{"formula": "CdAs2", "sg": "I4122", "xc": "PBEsol", "lattice parameter a [Å]": 7.957, "c lattice constant [Å]": 4.674, "D_calc [g/cm³]": 5.886, "mean nearest-neighbor separation [Å]": 2.533, "shortest As–neighbor distance in the first coordination shell [Å]": 2.453, "distance from arsenic to the furthest atom in its first coordination sphere [Å]": 2.692, "experimental value": "a = 7.95, c = 4.67 Å (powder, X-ray diffraction), density 5.64 g/cm³ (tetragonal)"}
{"formula": "SrGaGeH", "sg": "P3m1", "case": "+3% biaxial strain in the (0001) plane", "xc": "PBEsol", "lattice parameter a [Å]": 4.324, "c lattice constant [Å]": 4.765, "D_calc [g/cm³]": 4.972, "mean nearest-neighbor separation [Å]": 2.142, "shortest Ga–neighbor distance in the first coordination shell [Å]": 1.740, "distance from gallium to the furthest atom in its first coordination sphere [Å]": 1.740}
{"formula": "Nb2CN", "sg": "R-3m", "case": "Bi substituting for Nb, 1 in 14", "xc": "LDA", "lattice parameter a [Å]": 3.145, "c lattice constant [Å]": 15.42, "average distance from the dopant site to its 6 nearest neighbors [Å]": 2.342, "ΔV/V (per-atom volumes) [%]": 3.284}
{"formula": "SbTe", "sg": "P-3m1, no. 164", "case": "substitutional As on the Sb site (site 1 of 3), dopant: As, 16.7%", "xc": "PBE+D3(BJ)", "lattice parameter a [Å]": 4.250, "c lattice constant [Å]": 23.08, "average distance from the dopant site to its 6 nearest neighbors [Å]": 2.938, "ΔV/V (per-atom volumes) [%]": -3.163}
{"formula": "MgZnO2", "sg": "Pm, no. 6", "case": "substitutional F on the O site (site 3 of 6), 1-in-12 replacement", "xc": "PBEsol", "lattice parameter a [Å]": 5.249, "unit-cell edge length b [Å]": 3.042, "c lattice constant [Å]": 7.424, "average distance from the dopant site to its 6 nearest neighbors [Å]": 2.249, "ΔV/V (per-atom volumes) [%]": 3.510}
{"formula": "NaAg2", "sg": "Fd-3m", "xc": "PBEsol", "lattice parameter a [Å]": 7.846, "D_calc [g/cm³]": 6.565, "mean nearest-neighbor separation [Å]": 2.934, "experimental value": "a = 7.943 Å (powder X-ray diffraction)"}
{"formula": "β1-Cu3Al", "sg": "Fm-3m", "xc": "r2SCAN", "lattice parameter a [Å]": 5.781, "D_calc [g/cm³]": 7.480, "mean nearest-neighbor separation [Å]": 2.503, "shortest Al–neighbor distance in the first coordination shell [Å]": 2.503, "distance from aluminum to the furthest atom in its first coordination sphere [Å]": 2.503, "experimental value": "a = 5.84 Å (β1, BiF3 type, listed for 300-600 C)"}
{"formula": "NiB", "sg": "Cmcm, no. 63", "case": "+3% equibiaxial strain in (001)", "xc": "PBEsol", "lattice parameter a [Å]": 2.981, "unit-cell edge length b [Å]": 7.521, "c lattice constant [Å]": 2.885, "D_calc [g/cm³]": 7.137, "mean nearest-neighbor separation [Å]": 1.958, "shortest Ni–neighbor distance in the first coordination shell [Å]": 2.140, "experimental value": "NiB (Cmcm): a = 2.925, b = 7.396, c = 2.966 Å (diffraction, on the paper's own axes); unstrained NiB (CrB type, Cmcm): density 7.13 g/cm³"}
{"formula": "YZn5", "sg": "P6/mmm, no. 191", "xc": "PBEsol", "lattice parameter a [Å]": 5.223, "c lattice constant [Å]": 4.126, "D_calc [g/cm³]": 7.083, "mean nearest-neighbor separation [Å]": 2.632, "experimental value": "a = 5.185, c = 4.382 Å (diffraction)"}
{"formula": "wurtzite AlN", "sg": "P63mc, no. 186", "case": "uniaxially strained by -2.25% along [11-20]", "xc": "PBEsol", "lattice parameter a [Å]": 3.113, "c lattice constant [Å]": 5.011, "D_calc [g/cm³]": 3.286, "mean nearest-neighbor separation [Å]": 1.881, "shortest N–neighbor distance in the first coordination shell [Å]": 1.881, "distance from nitrogen to the furthest atom in its first coordination sphere [Å]": 1.902, "experimental value": "unstrained AlN (point group 6mm, P63mc): density 3.26 g/cm³; unstrained AlN (wurtzite, P63mc): a = 3.111, c = 4.978 Å (298 K)"}
{"formula": "ZrO2", "sg": "P42/nmc, no. 137", "case": "uniaxially strained by +3% along [110]", "xc": "PBEsol", "lattice parameter a [Å]": 3.628, "c lattice constant [Å]": 5.159, "D_calc [g/cm³]": 6.030, "mean nearest-neighbor separation [Å]": 2.086, "shortest Zr–neighbor distance in the first coordination shell [Å]": 2.086, "distance from zirconium to the furthest atom in its first coordination sphere [Å]": 2.086, "experimental value": "unstrained ZrO2 (P42/nmc): a = 3.599, c = 5.159 Å (powder X-ray diffraction); unstrained ZrO2 (tetragonal, P42/nmc): density 6.1 g/cm³"}
{"formula": "RhCu2Al6", "sg": "C2/m", "xc": "r2SCAN", "lattice parameter a [Å]": 8.086, "unit-cell edge length b [Å]": 5.928, "c lattice constant [Å]": 6.560, "D_calc [g/cm³]": 4.455, "mean nearest-neighbor separation [Å]": 2.491, "conventional unit cell angle β [°]": 111.7}
{"formula": "RuCoNiSi6", "sg": "I4mm, no. 107", "case": "3 GPa", "xc": "PBEsol", "lattice parameter a [Å]": 3.766, "c lattice constant [Å]": 16.78, "D_calc [g/cm³]": 5.403, "mean nearest-neighbor separation [Å]": 2.314, "shortest Co–neighbor distance in the first coordination shell [Å]": 2.281, "distance from cobalt to the furthest atom in its first coordination sphere [Å]": 2.309}
{"formula": "RuNiAl2", "sg": "Fm-3m", "xc": "PBEsol", "lattice parameter a [Å]": 5.841, "D_calc [g/cm³]": 7.123, "mean nearest-neighbor separation [Å]": 2.529}
{"formula": "CsFe2SiAs", "sg": "I4mm, no. 107", "case": "substitutional Rb on the Cs site, 1-in-5 replacement", "xc": "PBEsol", "lattice parameter a [Å]": 3.656, "c lattice constant [Å]": 15.39, "average distance from the dopant site to its 12 nearest neighbors [Å]": 3.584, "ΔV/V (per-atom volumes) [%]": -0.886}
{"formula": "Ta2AsP", "sg": "P-6m2, no. 187", "xc": "PBEsol", "lattice parameter a [Å]": 3.323, "c lattice constant [Å]": 6.783, "D_calc [g/cm³]": 11.98, "mean nearest-neighbor separation [Å]": 2.538}
{"formula": "half-Heusler ScNiSb", "case": "10 GPa", "xc": "PBEsol", "lattice parameter a [Å]": 5.889, "D_calc [g/cm³]": 7.330, "mean nearest-neighbor separation [Å]": 2.550, "shortest Ni–neighbor distance in the first coordination shell [Å]": 2.550, "distance from nickel to the furthest atom in its first coordination sphere [Å]": 2.550, "volumetric strain [%]": -7.116, "experimental value": "ScNiSb (F-43m) at ambient pressure: a = 6.07 Å (X-ray diffraction)"}
{"formula": "rock-salt BaS", "case": "3 GPa", "xc": "PBEsol", "lattice parameter a [Å]": 6.224, "D_calc [g/cm³]": 4.667, "mean nearest-neighbor separation [Å]": 3.112, "shortest S–neighbor distance in the first coordination shell [Å]": 3.112, "distance from sulfur to the furthest atom in its first coordination sphere [Å]": 3.112, "volumetric strain [%]": -5.505, "experimental value": "BaS (NaCl type, Fm-3m) at ambient pressure: a = 6.388 Å (294 K); BaS (cubic, Fm-3m) at ambient pressure: density 4.25 g/cm³ (298 K)"}
{"formula": "AlBAs2", "sg": "P-4m2, no. 115", "case": "6 GPa", "xc": "PBEsol", "lattice parameter a [Å]": 3.574, "c lattice constant [Å]": 5.343, "D_calc [g/cm³]": 4.567, "mean nearest-neighbor separation [Å]": 2.174, "shortest As–neighbor distance in the first coordination shell [Å]": 2.110, "distance from arsenic to the furthest atom in its first coordination sphere [Å]": 2.364}
{"formula": "Rh5Ga2As", "sg": "Pbam, no. 55", "xc": "PBEsol", "lattice parameter a [Å]": 5.386, "unit-cell edge length b [Å]": 10.13, "c lattice constant [Å]": 4.024, "D_calc [g/cm³]": 11.03, "mean nearest-neighbor separation [Å]": 2.456, "shortest Ga–neighbor distance in the first coordination shell [Å]": 2.479}
{"formula": "perovskite Ti3AlC", "xc": "r2SCAN", "lattice parameter a [Å]": 4.167, "D_calc [g/cm³]": 4.191, "mean nearest-neighbor separation [Å]": 2.256, "shortest Ti–neighbor distance in the first coordination shell [Å]": 2.083, "distance from titanium to the furthest atom in its first coordination sphere [Å]": 2.083, "experimental value": "a = 4.156 Å (perovskite)"}
{"formula": "CuCrS2", "sg": "R3m, no. 160", "case": "+2% equibiaxial strain in (0001)", "xc": "r2SCAN", "lattice parameter a [Å]": 3.582, "c lattice constant [Å]": 18.12, "D_calc [g/cm³]": 4.445, "mean nearest-neighbor separation [Å]": 2.291, "shortest S–neighbor distance in the first coordination shell [Å]": 2.190, "distance from sulfur to the furthest atom in its first coordination sphere [Å]": 2.524, "experimental value": "unstrained CuCrS2 (R3m): a = 3.492, c = 18.87 Å"}
{"formula": "NaCl-type CsH", "xc": "PBEsol", "lattice parameter a [Å]": 6.247, "D_calc [g/cm³]": 3.649, "mean nearest-neighbor separation [Å]": 3.123, "experimental value": "a = 6.376 Å (rock salt, X-ray diffraction), density 3410 kg/m³, or 3.41 g/cm³ (298 K)"}
{"formula": "rutile-type RuO2", "case": "-1.5% equibiaxial strain in (001)", "xc": "PBEsol", "lattice parameter a [Å]": 4.399, "c lattice constant [Å]": 3.126, "D_calc [g/cm³]": 7.304, "mean nearest-neighbor separation [Å]": 1.914, "shortest O–neighbor distance in the first coordination shell [Å]": 1.914, "distance from oxygen to the furthest atom in its first coordination sphere [Å]": 1.969, "experimental value": "unstrained RuO2 (P42/mnm): a = 4.491, c = 3.107 Å (295 K, powder X-ray diffraction); unstrained RuO2 (tetragonal, P42/mnm): density 6970 kg/m³ (298 K)"}